{"compound": "Bi2Sn2O7", "space_group": "C2/m", "system": "at 12 GPa", "method": "DFT-HSE06", "calculated smallest valence-to-conduction band gap at the same k-point [eV]": 2.745}
{"compound": "LuO₄Ta", "space_group": "I4₁/a", "method": "HSE06+BSE", "remark": "doubtful", "binding energy of the first direct exciton [eV]": 0.828, "excitation energy of the lowest-lying bright excitonic state [eV]": 5.513, "real part of the complex refractive index at 589 nm with excitonic effects": 2.179}
{"compound": "N₂O₆Zn", "space_group": "R3", "method": "DFT-HSE06", "calculated direct gap E_g^dir [eV]": 4.63, "calculated E_g (with SOC) [eV]": 3.52}
{"compound": "GeRu₂", "space_group": "P6̄2m", "method": "rSCAN", "volume [Å3/atom]": 14.3}
{"compound": "Ag₂RaS₄Si", "space_group": "I4̄2m", "method": "DFT-r2SCAN", "CBM effective mass [m₀]": 0.24}
{"compound": "Cu3Au-type MnNi₃", "system": "(001) in-plane biaxial strain of +1.6%, no out-of-plane cell relaxation", "method": "DFT-HSE06", "magnetic moment [Bohr magnetons per atom]": 1.48, "expt.": "unstrained MnNi3 (Cu3Au type (L1_2), Pm-3m): saturation moment per atom = 1.02 μB"}
{"compound": "MnRh", "space_group": "Pm3̄m", "method": "DFT-PBEsol", "D_calc [g cm⁻³]": 9.824, "average nearest-neighbor distance [angstrom]": 2.588, "length of lattice vector a [angstrom]": 2.988, "⟨d_NN⟩ (Mn site, 8-fold coordination) [angstrom]": 2.588, "expt.": "a = 3.044 Å"}
{"compound": "La₃Sb₂Y", "space_group": "Immm", "method": "r2SCAN+rVV10", "remark": "metallic, and in good metals electrons carry most of the heat", "bulk-to-shear modulus ratio": 1.91, "compressional wave velocity [km s⁻¹]": 3.84, "transverse speed of sound [km s⁻¹]": 2.13, "average sound velocity [km s⁻¹]": 2.38, "T_Debye [K]": 223, "κ_min [W m⁻¹ K⁻¹]": 0.45}
{"compound": "Pd6Ga2B", "space_group": "Fm-3m", "method": "DFT-r2SCAN", "formation energy [eV per atom]": -0.45}
{"compound": "Ag₄MgZn₂", "space_group": "I4/mmm", "method": "DFT-r2SCAN", "ρλ product along the least favorable axis [×10⁻¹⁶ Ω m²]": 10.7}
{"compound": "SrCa2LaPt", "space_group": "P4/mmm", "method": "DFT-r2SCAN", "Sr 4d contribution to N(E_F) in states per eV per Sr atom": 0.67, "Ca 3d contribution to N(E_F) in states per eV per Ca atom": 0.30, "La 5d contribution to N(E_F) in states per eV per La atom": 0.78, "La 4f contribution to N(E_F) in states per eV per La atom": 0.087, "Pt 5d contribution to N(E_F) in states per eV per Pt atom": 0.071}
{"compound": "LuNi₂Si₂", "space_group": "I4/mmm", "system": "uniaxially strained by +2% along [100]", "method": "DFT-PBEsol", "remark": "without LO-TO splitting", "highest Γ-point phonon frequency [1/cm]": 437}